Simulation summary

We ran hybrid DFT (HSE06) on Bi₂CuSbO₆ [P2₁/c, no. 14] and found that its calculated band gap is 2.9 eV.
When InScAl₃Sb₅ [Imm2, no. 44] is calculated with DFT (LDA) (remark: doubtful: it includes the strain energy of another functional's geometry), the formation energy is -0.1 eV per atom.
We ran r2SCAN+rVV10 on non-crystalline SiSe (atomic ratio Si:Se = 38:62) (remark: a learned potential made the glass) and found that its density is 3.198 g/cm³, its Young's modulus is 15.847 GPa, its mean coordination is 2.760, its mean bond length is 2.297 Å and its formation energy is -0.363 eV/atom.
When Nb5O9 [P-1] is calculated with DFT (r2SCAN), the elastic constant (C45) is 2.4 GPa, the elastic constant (C46) is 17.4 GPa and the elastic constant (C56) is 25.8 GPa.
When CuMn2InTe4 [I-42m] is calculated with SevenNet-0 (machine-learned potential) (remark: without LO-TO splitting), the highest zone-center phonon frequency is 170 cm⁻¹.
When Ba2SrV2O8 [R-3m] is calculated with DFT (r2SCAN), the formation energy is -3.1 eV per atom.
We ran DFT (r2SCAN) on MoNiB₂ [Pnma, no. 62] and found that its volume is 9 Å³ per atom.
We ran r2SCAN+rVV10 on In₂SiSeS₂ [P-1, no. 2] and found that its layer thickness between outermost nuclei is 4.22 Å, its layer spacing in the crystal is 5.90 Å and its shortest contact between layers is 3.42 Å.
We ran DFT (r2SCAN) on Cs2Sr(TeO3)2 [R-3m] and found that its distance to the next valence band is 0.06 eV.
When holes in Ni2In-type CaF2 [P63/mmc] is calculated with r2SCAN+SOC, the Seebeck coefficient at 600 K (doping 1e+18 per cm³) is 782 μV/K, the Seebeck coefficient at 600 K (doping 1e+19 per cm³) is 584 μV/K, the Seebeck coefficient at 600 K (doping 1e+20 per cm³) is 388 μV/K and the Seebeck coefficient at 600 K (doping 1e+21 per cm³) is 204 μV/K.
When YMgNi₂Ge₂ [P-3m1, no. 164] is calculated with DFT (r2SCAN), the electrons per atom (filled shells, Ge 4p) is 3.5 and the band centre from the Fermi level (filled shells, Ge 4p) is -3.25 eV.
We ran DFT (r2SCAN) on CsSnF₃ [Pnma, no. 62] and found that its field gradient Vzz (Cs) is -4.91 ×10²¹ V/m², its field gradient's asymmetry (Cs) is 0.42, its quadrupole coupling size (Cs) is 0.407 MHz, its highest NQR line (Cs) is 0.086 MHz, its field gradient Vzz (Sn) is -27.3 ×10²¹ V/m² and its field gradient's asymmetry (Sn) is 0.20.
We ran DFT (r2SCAN) on HfSi₃ [Cmcm, no. 63] and found that its formation energy is -0.3 eV per atom.
When Mg₂NiAg [P4/mmm, no. 123] is calculated with DFT (r2SCAN), the volume is 16 Å³ per atom.
When Al on the Si site (Al(Si)) in AgGaSiS₄ [I-4, no. 82] is calculated with r2SCAN with HSE06 band edges (remark: further charges may be stable), the transition level above valence band (0/-1) is 0.66 eV and the transition level below conduction band (0/-1) is 2.90 eV.
We ran optB86b-vdW on Ge₂Se₃ [R-3m, no. 166] and found that its formation energy is -0.2 eV per atom.
We ran DFT (r2SCAN) on Li₃NpSn₂S₆ [C2/m, no. 12] and found that its calculated band gap is 0.0 eV.
We ran hybrid DFT (HSE06) on PdTe2 [Pnma] and found that its calculated band gap is 0.0 eV. Experiment gives PdTe2 (P-3m1) a band gap of 0 eV (a metal, no gap).
When VW₂Si₆ [C222, no. 21] is calculated with DFT (r2SCAN), the bulk modulus is 221 GPa.
When K₂TlFeF₆ [P2₁/c, no. 14] is calculated with r2SCAN+U, the hole mass (along b) is 1.5 m_e, the hole mass (at 11° from a) is 2.0 m_e and the hole mass (at 11° from the normal to the ab plane) is 3.0 m_e.
When C₂₂H₃₆F₈I₂N₂O₂ [P-1, no. 2] is calculated with hybrid DFT (HSE06), the sizes of the largest moments within atomic spheres (N) is 0.25 μB and the sizes of the largest moments within atomic spheres (O) is 0.23 μB.
We ran r2SCAN with HSE06 band edges on Al on the Sn site (Al(Sn)) in KTP-type KSnO(PO₄) (lattice site 4a (0.25 0.75 0.8), growth environment most favourable for its incorporation) and found that its formation energy with Fermi level at valence band top (charge -1) is 3.31 eV.
When Li₃Y₃HfS₈ [R-3m, no. 166] is calculated with DFT (r2SCAN), the rms displacement along one axis at 0 K (Li) is 0.115 Å, the rms displacement along one axis at 0 K (Y) is 0.041 Å, the rms displacement along one axis at 0 K (Hf) is 0.034 Å and the rms displacement along one axis at 0 K (S) is 0.051 Å.
When Co4PtNi [P-6m2] is calculated with hybrid DFT (HSE06), the net magnetic moment is 1.6 μB per atom.
We ran DFT (r2SCAN) on the (01-12) facet of Tb₄Zr₂N₅ [P-3m1, no. 164] and found that its surface energy is 1.4 J/m².
We ran DFT (r2SCAN) on Cd₃Hg₂Zn₃S₈ [P3m1, no. 156] ((0001) in-plane biaxial strain of -3%) (remark: without LO-TO splitting) and found that its highest zone-center phonon frequency is 351 cm⁻¹.
We ran r2SCAN+rVV10 on CaTiSb3 [Pbcm] and found that its mean Bader charge (Ca) is 1.40 e, its mean Bader charge (Ti) is 1.24 e and its mean Bader charge (Sb) is -0.88 e.
When Sr2NiAs3 [Fmmm] is calculated with DFT (r2SCAN), the interband ε2 (3 eV) is 6.3 and the interband ε2 (5 eV) is 6.0.
We ran DFT (r2SCAN) on MoFeSn [F-43m, no. 216] and found that its volume is 17 Å³ per atom.
We ran hybrid DFT (HSE06) on the (100) facet of Ag₂SnTe₂S [Cmc2₁, no. 36] (top layer Te, then Ag, from the bulk band edges) and found that its surface ionization energy is 5.3 eV.
We ran r2SCAN+rVV10 with HSE06 band edges on a vacant Bi site (Vac(Bi)) in BiInS₃ [P2₁/m, no. 11] and found that its zero phonon line (electron capture at charge +2) is 1.75 eV, its relaxation energy (electron capture at charge +2) is 0.56 eV, its mean phonon energy (electron capture at charge +2) is 29 meV, its lower bound on the Huang Rhys factor (electron capture at charge +2) is 19.2, its classical barrier to nonradiative capture (electron capture at charge +2) is 0.62 eV and its emission peak if radiative (electron capture at charge +2) is 1.19 eV.
When Sr₃Al [Pnma, no. 62] is calculated with DFT (r2SCAN), the nearest neighbours (Sr–Al) is 3.38 Å.